Computed values

1. Cu3Au-type TiZn₃: PET-OMAD-S (machine-learned potential) lowest optical-branch frequency at the BZ center (negative for an imaginary mode) 137.4 cm^-1, direction-averaged CLTE at 300 K 18.42 ppm/K, overall Grueneisen parameter (T = 300 K) 1.861, C_p(300 K) 97.64 J/(mol K), standard entropy at 298.15 K 135.96 J/(mol K)
2. cubic barium difluoride (BaF2) (Fm3̄m): GGA-PBEsol lowest optical-branch frequency at the BZ center (negative for an imaginary mode) 182.0 cm^-1, direction-averaged CLTE at 300 K 18.14 ppm/K, overall Grueneisen parameter (T = 300 K) 1.698, C_p(300 K) 71.67 J/(mol K), standard entropy at 298.15 K 95.46 J/(mol K); vs experimental value: Grüneisen parameter 1.57 (CaF2 structure, thermodynamic), heat capacity 70.8 J/(mol K) (293.1 K), standard entropy 96.4 J/(mol K) (298 K)
3. wurtzite GaN (P63mc): PET-OMAD-S (machine-learned potential) lowest optical-branch frequency at the BZ center (negative for an imaginary mode) 132.5 cm^-1, direction-averaged CLTE at 300 K 4.407 ppm/K, basal-plane linear expansion coefficient α_⊥ at 300 K 3.868 ppm/K, α_c at 300 K 5.485 ppm/K, overall Grueneisen parameter (T = 300 K) 0.916, C_p(300 K) 35.98 J/(mol K); vs experimental value: linear thermal expansion coefficient 5.6 10⁻⁶/K (2H), linear thermal expansion coefficient 5.59 10⁻⁶/K (hexagonal, in the basal plane), linear thermal expansion coefficient 3.17 10⁻⁶/K (along c, 300 K), heat capacity 35.4 J/(mol K) (single crystal, 298 K, DSC)
4. AgCuAl (F4̄3m): GGA-PBEsol lowest optical-branch frequency at the BZ center (negative for an imaginary mode) 173.8 cm^-1, direction-averaged CLTE at 300 K 14.48 ppm/K, overall Grueneisen parameter (T = 300 K) 1.819, C_p(300 K) 73.14 J/(mol K), standard entropy at 298.15 K 109.17 J/(mol K)
5. NaAlSi (P4/nmm): GGA-PBEsol lowest optical-branch frequency at the BZ center (negative for an imaginary mode) 107.8 cm^-1, direction-averaged CLTE at 300 K 19.33 ppm/K, basal-plane linear expansion coefficient α_⊥ at 300 K 16.90 ppm/K, α_c at 300 K 24.21 ppm/K, overall Grueneisen parameter (T = 300 K) 1.319, C_p(300 K) 69.84 J/(mol K)
6. ordered In₀.₇₅Ga₀.₂₅N (P4̄m2): GGA-PBEsol lowest optical-branch frequency at the BZ center (negative for an imaginary mode) 91.11 cm^-1, direction-averaged CLTE at 300 K 4.037 ppm/K, overall Grueneisen parameter (T = 300 K) 0.792, C_p(300 K) 38.62 J/(mol K), standard entropy at 298.15 K 42.84 J/(mol K)
7. InBP₂ (R3m): PET-OMAD-S (machine-learned potential) lowest optical-branch frequency at the BZ center (negative for an imaginary mode) 102.4 cm^-1, direction-averaged CLTE at 300 K 4.678 ppm/K, basal-plane linear expansion coefficient α_⊥ at 300 K 5.683 ppm/K, α_c at 300 K 2.669 ppm/K, overall Grueneisen parameter (T = 300 K) 0.620, C_p(300 K) 81.04 J/(mol K)
8. ferroelectric lithium metatantalate (LiTaO3): PET-OMAD-S (machine-learned potential) lowest optical-branch frequency at the BZ center (negative for an imaginary mode) 140.8 cm^-1, direction-averaged CLTE at 300 K 10.93 ppm/K, overall Grueneisen parameter (T = 300 K) 1.343, C_p(300 K) 96.65 J/(mol K), standard entropy at 298.15 K 92.30 J/(mol K); vs experimental value: linear thermal expansion coefficient 4.2 10⁻⁶/K (single crystal, along c, 300 K, congruent composition), heat capacity 102 J/(mol K) (single crystal), standard entropy 90 J/(mol K) (hexagonal, 298 K)
9. α-trilithium antimonide (Li3Sb): PET-OMAD-S (machine-learned potential) lowest optical-branch frequency at the BZ center (negative for an imaginary mode) 51.77 cm^-1, direction-averaged CLTE at 300 K 32.30 ppm/K, basal-plane linear expansion coefficient α_⊥ at 300 K -15.49 ppm/K, α_c at 300 K 127.9 ppm/K, overall Grueneisen parameter (T = 300 K) 1.453, C_p(300 K) 91.64 J/(mol K)
10. half-Heusler LiAlSi: PET-OMAD-S (machine-learned potential) lowest optical-branch frequency at the BZ center (negative for an imaginary mode) 343.6 cm^-1, direction-averaged CLTE at 300 K 11.10 ppm/K, overall Grueneisen parameter (T = 300 K) 1.059, C_p(300 K) 63.99 J/(mol K), standard entropy at 298.15 K 61.80 J/(mol K)
11. In₂GaSb₃ (I4̄m2): PET-OMAD-S (machine-learned potential) lowest optical-branch frequency at the BZ center (negative for an imaginary mode) 44.30 cm^-1, direction-averaged CLTE at 300 K 6.184 ppm/K, overall Grueneisen parameter (T = 300 K) 0.656, C_p(300 K) 145.08 J/(mol K), standard entropy at 298.15 K 257.10 J/(mol K)
12. NiAsSe (P2₁3): PET-OMAD-S (machine-learned potential) lowest optical-branch frequency at the BZ center (negative for an imaginary mode) 96.59 cm^-1, direction-averaged CLTE at 300 K 12.27 ppm/K, overall Grueneisen parameter (T = 300 K) 1.710, C_p(300 K) 71.49 J/(mol K), standard entropy at 298.15 K 93.81 J/(mol K)
13. PdHg₂ (P4/mmm): PET-OMAD-S (machine-learned potential) lowest optical-branch frequency at the BZ center (negative for an imaginary mode) 43.84 cm^-1, direction-averaged CLTE at 300 K 13.13 ppm/K, basal-plane linear expansion coefficient α_⊥ at 300 K 19.84 ppm/K, α_c at 300 K -0.303 ppm/K, overall Grueneisen parameter (T = 300 K) 1.693, C_p(300 K) 74.76 J/(mol K)
14. chalcopyrite lithium gallium ditelluride (LiGaTe2), at 1 GPa: GGA-PBEsol lowest optical-branch frequency at the BZ center (negative for an imaginary mode) 38.63 cm^-1, direction-averaged CLTE at 300 K 7.336 ppm/K, overall Grueneisen parameter (T = 300 K) 0.554, C_p(300 K) 92.64 J/(mol K), standard entropy at 298.15 K 152.28 J/(mol K); vs experimental value: LiGaTe2 (chalcopyrite, I-42d) at ambient pressure: linear thermal expansion coefficient 9.8 10⁻⁶/K (303 to 563 K, variable-temperature powder XRD)
15. NiCuAl2 (P-6m2): GGA-PBEsol lowest optical-branch frequency at the BZ center (negative for an imaginary mode) 116.2 cm^-1, direction-averaged CLTE at 300 K 14.04 ppm/K, basal-plane linear expansion coefficient α_⊥ at 300 K 17.21 ppm/K, α_c at 300 K 7.713 ppm/K, overall Grueneisen parameter (T = 300 K) 1.917, C_p(300 K) 93.12 J/(mol K)
16. NaNbS₂ (P6₃/mmc): GGA-PBEsol lowest optical-branch frequency at the BZ center (negative for an imaginary mode) 52.88 cm^-1, direction-averaged CLTE at 300 K 11.20 ppm/K, basal-plane linear expansion coefficient α_⊥ at 300 K 8.176 ppm/K, α_c at 300 K 17.25 ppm/K, overall Grueneisen parameter (T = 300 K) 1.331, C_p(300 K) 88.84 J/(mol K)
17. NaZnAs (P4/nmm): GGA-PBEsol lowest optical-branch frequency at the BZ center (negative for an imaginary mode) 68.15 cm^-1, direction-averaged CLTE at 300 K 22.19 ppm/K, basal-plane linear expansion coefficient α_⊥ at 300 K 20.92 ppm/K, α_c at 300 K 24.74 ppm/K, overall Grueneisen parameter (T = 300 K) 1.412, C_p(300 K) 73.89 J/(mol K)
18. AgAl (I41/amd): PET-OMAD-S (machine-learned potential) lowest optical-branch frequency at the BZ center (negative for an imaginary mode) 109.1 cm^-1, direction-averaged CLTE at 300 K 25.26 ppm/K, basal-plane linear expansion coefficient α_⊥ at 300 K 29.89 ppm/K, α_c at 300 K 16.00 ppm/K, overall Grueneisen parameter (T = 300 K) 3.083, C_p(300 K) 50.48 J/(mol K)
19. half-Heusler MgCuSn: GGA-PBEsol lowest optical-branch frequency at the BZ center (negative for an imaginary mode) 163.1 cm^-1, direction-averaged CLTE at 300 K 15.50 ppm/K, overall Grueneisen parameter (T = 300 K) 1.647, C_p(300 K) 73.20 J/(mol K), standard entropy at 298.15 K 103.62 J/(mol K)
20. BaHI (barium hydride iodide) (P4/nmm): PET-OMAD-S (machine-learned potential) lowest optical-branch frequency at the BZ center (negative for an imaginary mode) 62.65 cm^-1, direction-averaged CLTE at 300 K 25.77 ppm/K, basal-plane linear expansion coefficient α_⊥ at 300 K 16.58 ppm/K, α_c at 300 K 44.13 ppm/K, overall Grueneisen parameter (T = 300 K) 1.651, C_p(300 K) 61.59 J/(mol K)
21. Na2HgO2 (I4/mmm): GGA-PBEsol lowest optical-branch frequency at the BZ center (negative for an imaginary mode) 103.9 cm^-1, direction-averaged CLTE at 300 K 26.57 ppm/K, basal-plane linear expansion coefficient α_⊥ at 300 K 35.66 ppm/K, α_c at 300 K 8.380 ppm/K, overall Grueneisen parameter (T = 300 K) 1.497, C_p(300 K) 112.95 J/(mol K)
22. fluorite CdF2 (Fm-3m): GGA-PBEsol lowest optical-branch frequency at the BZ center (negative for an imaginary mode) 223.3 cm^-1, direction-averaged CLTE at 300 K 18.14 ppm/K, overall Grueneisen parameter (T = 300 K) 2.106, C_p(300 K) 69.51 J/(mol K), standard entropy at 298.15 K 83.40 J/(mol K); vs experimental value: linear thermal expansion coefficient 21.3 10⁻⁶/K (295 K, X-ray diffraction), Grüneisen parameter 2.447 (fluorite, 295 K), heat capacity 66 J/(mol K) (298 K), standard entropy 77.4 J/(mol K) (single crystal, 298 K)
23. antifluorite dimagnesium germanide (Mg2Ge), at 3 GPa: GGA-PBEsol lowest optical-branch frequency at the BZ center (negative for an imaginary mode) 235.8 cm^-1, direction-averaged CLTE at 300 K 12.42 ppm/K, overall Grueneisen parameter (T = 300 K) 1.296, C_p(300 K) 69.57 J/(mol K), standard entropy at 298.15 K 84.51 J/(mol K); vs experimental value: Mg2Ge (Fm-3m) at ambient pressure: linear thermal expansion coefficient 15 10⁻⁶/K (300 K, quoted from Chung et al.), Grüneisen parameter 1.38 (high-temperature value, thermal expansion), heat capacity 16.62 cal/(mol K) (298 K), standard entropy 20.67 cal/(mol K) (298 K)
24. K₄HgP₂ (R3̄m): GGA-PBEsol lowest optical-branch frequency at the BZ center (negative for an imaginary mode) 52.20 cm^-1, direction-averaged CLTE at 300 K 26.74 ppm/K, basal-plane linear expansion coefficient α_⊥ at 300 K 35.28 ppm/K, α_c at 300 K 9.653 ppm/K, overall Grueneisen parameter (T = 300 K) 1.254, C_p(300 K) 173.25 J/(mol K)
25. MgZnSSe (R3m): GGA-PBEsol lowest optical-branch frequency at the BZ center (negative for an imaginary mode) 55.75 cm^-1, direction-averaged CLTE at 300 K 6.699 ppm/K, overall Grueneisen parameter (T = 300 K) 0.711, C_p(300 K) 91.56 J/(mol K), standard entropy at 298.15 K 125.40 J/(mol K)
26. In₂AlAs₃ (I4̄m2): PET-OMAD-S (machine-learned potential) lowest optical-branch frequency at the BZ center (negative for an imaginary mode) 49.68 cm^-1, direction-averaged CLTE at 300 K 6.220 ppm/K, overall Grueneisen parameter (T = 300 K) 0.730, C_p(300 K) 140.46 J/(mol K), standard entropy at 298.15 K 215.10 J/(mol K)
27. Cu3Au-type HfRh₃: GGA-PBEsol lowest optical-branch frequency at the BZ center (negative for an imaginary mode) 135.8 cm^-1, direction-averaged CLTE at 300 K 7.967 ppm/K, overall Grueneisen parameter (T = 300 K) 2.166, C_p(300 K) 98.84 J/(mol K), standard entropy at 298.15 K 136.00 J/(mol K)
28. Ti2VC3 (I4/mmm): GGA-PBEsol lowest optical-branch frequency at the BZ center (negative for an imaginary mode) 259.0 cm^-1, direction-averaged CLTE at 300 K 6.500 ppm/K, overall Grueneisen parameter (T = 300 K) 1.830, C_p(300 K) 105.18 J/(mol K), standard entropy at 298.15 K 81.24 J/(mol K)
29. NbTiMo₂ (Fm3̄m): PET-OMAD-S (machine-learned potential) lowest optical-branch frequency at the BZ center (negative for an imaginary mode) 151.8 cm^-1, direction-averaged CLTE at 300 K 7.548 ppm/K, overall Grueneisen parameter (T = 300 K) 1.655, C_p(300 K) 94.60 J/(mol K), standard entropy at 298.15 K 124.48 J/(mol K)
30. CdPtF₆ (R3̄): GGA-PBEsol lowest optical-branch frequency at the BZ center (negative for an imaginary mode) 112.9 cm^-1, direction-averaged CLTE at 300 K 16.00 ppm/K, overall Grueneisen parameter (T = 300 K) 0.530, C_p(300 K) 167.44 J/(mol K), standard entropy at 298.15 K 215.12 J/(mol K)
31. ordered In₀.₅Al₀.₅N (R3̄m): GGA-PBEsol lowest optical-branch frequency at the BZ center (negative for an imaginary mode) 184.9 cm^-1, direction-averaged CLTE at 300 K 9.308 ppm/K, basal-plane linear expansion coefficient α_⊥ at 300 K 9.627 ppm/K, α_c at 300 K 8.671 ppm/K, overall Grueneisen parameter (T = 300 K) 1.953, C_p(300 K) 39.18 J/(mol K)
32. C15 SrRh₂: PET-OMAD-S (machine-learned potential) lowest optical-branch frequency at the BZ center (negative for an imaginary mode) 70.97 cm^-1, direction-averaged CLTE at 300 K 12.05 ppm/K, overall Grueneisen parameter (T = 300 K) 2.079, C_p(300 K) 74.22 J/(mol K), standard entropy at 298.15 K 121.68 J/(mol K)